{"compound": "Y5Pd4Au", "space_group": "P4/mmm", "method": "DFT (r2SCAN)", "number of 4d electrons per yttrium atom in filled states": 2.0, "band center ε_4d − E_F of occupied Y states [eV]": -2.43, "number of 4d electrons per palladium atom in filled states": 9.3, "band center ε_4d − E_F of occupied Pd states [eV]": -3.39, "number of 5d electrons per gold atom in filled states": 9.6, "band center ε_5d − E_F of occupied Au states [eV]": -5.26}
{"compound": "amorphous Ge32Sb33Te35", "method": "r2SCAN+rVV10", "remark": "a learned potential made the glass; this method failed its lab check; its conductivities tend to be low", "harmonic (Allen-Feldman) thermal conductivity at 100 K [W/mK]": 0.149, "harmonic (Allen-Feldman) thermal conductivity at 150 K [W/mK]": 0.155, "harmonic (Allen-Feldman) thermal conductivity at 200 K [W/mK]": 0.158, "harmonic (Allen-Feldman) thermal conductivity at 250 K [W/mK]": 0.159, "harmonic (Allen-Feldman) thermal conductivity at 400 K [W/mK]": 0.160, "harmonic (Allen-Feldman) thermal conductivity at 500 K [W/mK]": 0.160}
{"compound": "NiAs-type PtSn", "space_group": "P63/mmc", "method": "revPBE", "ΔH_f [eV per atom]": -0.55, "lab value": "formation enthalpy = -117 kJ/mol (at 298 K, by direct calorimetry)"}
{"compound": "Cmcm HfSi2(010) on Fd-3m Ge(100)", "method": "r2SCAN+rVV10", "shortest interatomic distance across the interface [Å]": 2.69}